First-principles data

* Rb2Mn3Br8 (R-3m): r2SCAN+U+rVV10 magnetic moment at the Mn site 4.57 μ_B
* Zr3AlGe5 (No. 38): DFT-r2SCAN zirconium 4d density of states at the Fermi energy per eV per zirconium atom 0.44, aluminum 3p density of states at the Fermi energy per eV per aluminum atom 0.13, germanium 4s density of states at the Fermi energy per eV per germanium atom 0.012, germanium 4p density of states at the Fermi energy per eV per germanium atom 0.12
* Sb(SH)S (No. 62), compare: mixture: DFT (LDA) V_LDA 18.83 A^3/atom, LDA-calculated formation enthalpy ΔH_f at 0 K -0.297 eV atom⁻¹
* C7H4ClFO (No. 14): r2SCAN+rVV10 electron band mass 8.10 m_0
* Ba6RhPt (R-3): DFT-r2SCAN occupation n_5p per Ba atom 6.0, mean energy of the filled barium 5p states measured from the Fermi level -14.25 eV, occupation n_4d per Rh atom 9.1, mean energy of the filled rhodium 4d states measured from the Fermi level -1.76 eV, occupation n_5d per Pt atom 9.5, mean energy of the filled platinum 5d states measured from the Fermi level -2.91 eV
* Rb2Pu3O8(SeO3)2 (P-1): r2SCAN shifted to the HSE06 gap optical absorption edge at 1 μm⁻¹ (direct transitions only) 2.83 eV, calculated energy difference ΔE (absorption onset minus band gap) 0.12 eV, optical absorption edge at 10 μm⁻¹ (direct transitions only) 2.98 eV, optical absorption coefficient for vertical transitions at a wavelength of 589 nm 0.00 per μm, ideal solar cell efficiency η (thickness L = 0.5 μm, direct absorption) 6.2 %
* YMgRh2Si2 (No. 164): DFT-r2SCAN absorptive part of the interband relative permittivity at 3 eV 8.8, absorptive part of the interband relative permittivity at 5 eV 6.8
* GaAl6As5P2 (No. 160): SCAN+rVV10 (remark: doubtful: it includes the strain energy of another functional's geometry) ΔH_f -0.58 eV atom⁻¹
* Sr2ZrTiO6 (No. 12), biaxial ε_∥ = +1.6%, (001) plane: PBE0 calculated band gap 4.82 eV
* Ca2CoPt3Si4 (No. 115): DFT-r2SCAN stiffness coefficient c11 196 GPa, stiffness coefficient c12 74.3 GPa, stiffness coefficient c13 112 GPa, stiffness coefficient c33 203 GPa, stiffness coefficient c44 62.4 GPa, stiffness coefficient c66 42.2 GPa
* Hf3Ni2CuAl3 (No. 189): DFT-r2SCAN distance between the nearest copper and aluminum atoms 2.46 Å, distance between the nearest nickel and aluminum atoms 2.58 Å, distance between the nearest hafnium and nickel atoms 2.71 Å
* CaErO(BO3) (No. 62): DFT-HSE06 (remark: 4f levels left out) calculated direct band gap 6.09 eV
* TaZr2Ru4Ge2Si2 (No. 71): BLYP (remark: doubtful: it includes the strain energy of another functional's geometry) ΔH_f -0.41 eV atom⁻¹
* Sn2Ge5Si (No. 156), -3% uniaxial deformation along [0001]: DFT-PBEsol lowest Γ-point phonon frequency excluding acoustic modes (imaginary reported as negative) 36.79 cm-1
* Fe2As2N3Br3 (No. 1), cell parameters taken from Fe2P2N3Br3: DFT (LDA) (remark: doubtful) orientationally averaged effective hole mass (harmonic average) 0.941 m_0
* CaFe2SnO6 (No. 146): DFT-r2SCAN Curie temperature 570 K, magnetic transition temperature from mean-field theory (MFT) 787 K, paramagnetic Curie temperature θ_p -782 K, magnon band width 90 meV
* HoBr2Cl (No. 12): r2SCAN+rVV10 [101] hole mass 0.82 m_0, hole effective mass at 3° from [10−1] 4.0 m_0, m_h* along b 4.5 m_0
* zincblende LiCl: MACE-MPA-0 (machine-learned potential) mean atomic volume 21.5 A^3/atom [lab value: LiCl (Fm-3m): volume 17.00 Å³/atom (diffraction)]
* Y4CAs (No. 15): r2SCAN+rVV10 mean energy of the filled arsenic 4p states measured from the Fermi level -2.93 eV
* YAu8In2 (C2/m): DFT-r2SCAN average Bader charge of Y 1.86 e, average Bader charge of Au -0.43 e, average Bader charge of In 0.81 e
* NaInTeS (No. 9): r2SCAN+rVV10 VB1–VB2 splitting 0.33 eV
* wurtzite AlN (P63mc), interstitial Al, in the growth that favours it most: r2SCAN with HSE06 band edges ΔE_f(q = +3) with the Fermi energy at the VBM -2.42 eV, ΔE_f(q = +2) with the Fermi energy at the VBM 1.32 eV, ΔE_f(q = +1) with the Fermi energy at the VBM 5.06 eV, ΔE_f(q = 0) with the Fermi energy at the VBM 10.12 eV, ΔE_f(q = -2) with the Fermi energy at the VBM 21.14 eV, ΔE_f(q = -3) with the Fermi energy at the VBM 27.31 eV
* VOBrCl (No. 5): r2SCAN+U+rVV10 in-plane m_e* 1.4 m_0, electron density-of-states effective mass 7.1 m_0, CB effective density of states at 300 K 4.8e+20 cm⁻³, gap to the next-higher conduction band in the same spin channel 0.00 eV, hole mass 6.3 m_0, in-plane hole mass 6.0 m_0
* TlCu3S3 (No. 223): DFT-r2SCAN mean energy of the filled sulfur 3p states measured from the Fermi level -3.54 eV